DFT results

Eu-Rh-Pd compound Eu2RhPd in #38; the Hubbard-I limit (on PBEsol, with multiplets scaled to measurement); valence state of the f-block ion (Hubbard-I limit): 3; Hubbard-I charge-transfer energy Δ_CT (filled bands → f shell): 0.1 eV
CeP5 in P21/m; the Hubbard-I limit (on PBEsol, with multiplets scaled to measurement); valence state of the f-block ion (Hubbard-I limit): 3; Hubbard-I charge-transfer energy Δ_CT (filled bands → f shell): 4.1 eV
europium beryllium aluminum oxide EuBe3Al2O7 in #160; the Hubbard-I limit (on PBEsol, with multiplets scaled to measurement); valence state of the f-block ion (Hubbard-I limit): 2
Ho2S3 in R-3c; the Hubbard-I limit (on PBEsol, with multiplets scaled to measurement); valence state of the f-block ion (Hubbard-I limit): 3; Hubbard-I charge-transfer energy Δ_CT (filled bands → f shell): 4.1 eV